Calculated properties

trigonal Bi₂Ge₂Te₅ by r²SCAN+rVV10 -> convex hull distance ΔE_hull 35 meV/atom, energy of cohesion 3.01 eV per atom, D_calc 7.14 g/cm3, formation energy with SOC -0.109 eV per atom [lab value: density 7.244 g/cm³ (trigonal, calculated from lattice parameters), formation enthalpy -210 kJ/mol, or -0.2418 eV/atom (powder, 298 K, EMF of concentration cells)]
Ag₂MnCl₆ (R-3) by r²SCAN+U+rVV10 -> convex hull distance ΔE_hull 47 meV/atom, D_calc 4.11 g/cm3
Sr3NpO6 (R-3) by r²SCAN+U -> convex hull distance ΔE_hull 0.0 meV/atom, D_calc 5.70 g/cm3
CaPb₃Br₈ (R-3m) by r²SCAN+rVV10 -> convex hull distance ΔE_hull 29 meV/atom, energy of cohesion 3.29 eV per atom, D_calc 5.22 g/cm3, formation energy with SOC -1.265 eV per atom
B₂TeO₆ (P2₁/c) by DFT (r2SCAN) -> convex hull distance ΔE_hull 114 meV/atom, energy of cohesion 5.23 eV per atom, D_calc 3.31 g/cm3, formation energy with SOC -1.705 eV per atom
CrV₂O₄ (I4₁/a) by r²SCAN+U -> convex hull distance ΔE_hull 94 meV/atom, D_calc 4.85 g/cm3
tin sesquisulfide (P2₁/m) by r²SCAN+rVV10 -> convex hull distance ΔE_hull 72 meV/atom, energy of cohesion 3.68 eV per atom, D_calc 4.58 g/cm3, formation energy with SOC -0.442 eV per atom [lab value: Sn2S3 (Pnma): formation enthalpy -254 kJ/mol (at 298 K, by Knudsen effusion); Sn2S3 (ottemannite, Pnma): density 4.87 g/cm³ (synthetic)]
diaspore (aluminum oxyhydroxide) by DFT (r2SCAN) -> convex hull distance ΔE_hull 0.0 meV/atom, energy of cohesion 5.40 eV per atom, D_calc 3.38 g/cm3 [lab value: density 3.378 g/cm³ (diaspore, 298 K, X-ray density)]